Computed values

rhombohedral Y5Mn3Sb8 (R-3m) / HSE / magnetic moment per atom: 0.76 μ_B/atom
MnAl3 (P42/mnm), +0.8% biaxial strain in the (001) plane / PBEsol+SOC / magnetic moment per atom: 0.25 μ_B/atom
C30H24Mo4N6Ni2O14 (P-1) / r²SCAN+rVV10 / magnetic moment per atom: 0.03 μ_B/atom
tetragonal MnGe2 (I4/mcm) / r²SCAN / magnetic moment per atom: 0.00 μ_B/atom
trigonal Mo2Re2S3Te5 (P3m1) / r²SCAN+rVV10 / magnetic moment per atom: 0.08 μ_B/atom
monoclinic K3CeCu2Cl9 (C2/m) / r²SCAN+rVV10 / magnetic moment per atom: 0.10 μ_B/atom
orthorhombic Cr2Fe (Cmcm) / GGA-PBEsol / magnetic moment per atom: 0.52 μ_B/atom
tetragonal ScTi2Co3 (P4/mmm) / GGA-PBEsol (remark: the magnetic order is undecided) / magnetic moment per atom: 0.24 μ_B/atom
Sc4AuInC2 (P-6m2) / r²SCAN / magnetic moment per atom: 0.08 μ_B/atom
VCo2Al (Fm-3m) / GGA-PBEsol / magnetic moment per atom: 0.50 μ_B/atom [experiment: net moment = 0.487 μB/atom]
Ba4PbBi2SnO12 (R-3) / r²SCAN / magnetic moment per atom: 0.00 μ_B/atom
rhombohedral SrCa7Mn7TiO24 (R3m) / r²SCAN+U / magnetic moment per atom: 0.07 μ_B/atom
monoclinic CrFeB8 (P2_1/c) / r²SCAN / magnetic moment per atom: 0.00 μ_B/atom
La3CuO6 (P2/m) / r²SCAN+U+rVV10 / magnetic moment per atom: 0.00 μ_B/atom
MnV(P2O7)2 (P1) / r²SCAN+U (remark: the magnetic order is undecided) / magnetic moment per atom: 0.20 μ_B/atom
CdGa4P4S (R3m) / HSE / magnetic moment per atom: 0.00 μ_B/atom
cubic Ba12Ga3O4 (Im-3) / r²SCAN+rVV10 / magnetic moment per atom: 0.00 μ_B/atom
monoclinic Fe3Ag5CoNi (Pm) / r²SCAN / magnetic moment per atom: 1.15 μ_B/atom
monoclinic Mg5MnCl12 (C2/m) / r²SCAN+U+rVV10 / magnetic moment per atom: 0.28 μ_B/atom
hexagonal Mn2Mo3O8 (P6_3mc) / BEEF-vdW / magnetic moment per atom: 0.00 μ_B/atom
monoclinic CrAu4 (C2/m), (001) biaxial strain, ε = +4.5% / HSE / magnetic moment per atom: 0.00 μ_B/atom
MnTe2O5 (P42/nbc) / r²SCAN+U / magnetic moment per atom: 0.00 μ_B/atom
hexagonal Rb3AgO(NO3)F (P-6) / r²SCAN / magnetic moment per atom: 0.00 μ_B/atom
Sr7LaV4O16 (P4mm) / r²SCAN (remark: the magnetic order is undecided) / magnetic moment per atom: 0.01 μ_B/atom
monoclinic MnV2O6 / r²SCAN+U / magnetic moment per atom: 0.56 μ_B/atom
cubic Zr2Mn6B (Fm-3m), UUD spin structure / r²SCAN (remark: doubtful) / magnetic moment per atom: 0.48 μ_B/atom
Cr3GaHfSe8 (R3m), spins up-up-down / GGA-PBEsol / magnetic moment per atom: 0.23 μ_B/atom
hexagonal KLiSn2Te3 (P6_3mc) / HSEsol / magnetic moment per atom: 0.00 μ_B/atom
MnSi2 (Fm-3m) / DFT-LDA / magnetic moment per atom: 0.00 μ_B/atom
trigonal Cs2Gd2TeS3 (P3m1) / r²SCAN+rVV10 / magnetic moment per atom: 0.00 μ_B/atom
monoclinic Fe8N3 (C2) / r²SCAN / magnetic moment per atom: 0.00 μ_B/atom
tetragonal SrCrO2 (P4/mmm), (100) biaxial strain, ε = -1% / GGA-PBEsol / magnetic moment per atom: 0.00 μ_B/atom